DFT results

| Formula | Space group | System | Functional | Remark | Result | experimental value |
|---|---|---|---|---|---|---|
| BaIrSbO6(11-20) surface | P312 | slab thickness = 5.3 Å | GAM | - | largest spin moment on one atom 0.000 μB | - |
| CrMn2Pt | Fm-3m | - | r2SCAN | doubtful | largest spin moment on one atom 3.987 μB | - |
| VOCl | Pmmn | - | HSE12 | - | largest spin moment on one atom 1.656 μB | ordered moment = 1.3 μB (for V, roughly, at 2 K, by neutron diffraction, on a powder) |
| Ba3Ti4O9 | R-3m | - | HSE06 | - | largest spin moment on one atom 0.756 μB | - |
| AlVNb2O8 | Cm | ferromagnetic configuration | mBJ | - | largest spin moment on one atom 1.726 μB | - |
| Ni2CrTaO6 | R3 | - | r2SCAN | - | largest spin moment on one atom 2.517 μB | - |
| BaLaFeNbO6 | I-4 | - | HSE06 | - | largest spin moment on one atom 3.823 μB | - |
| Ag2FeCuP2O8 | P-4 | +3% uniaxial strain along [001], other dimensions held | r2SCAN | - | largest spin moment on one atom 3.641 μB; energy relative to the unstrained cell 1.451 meV/atom; uniaxial stress, positive in tension 1.118 GPa | - |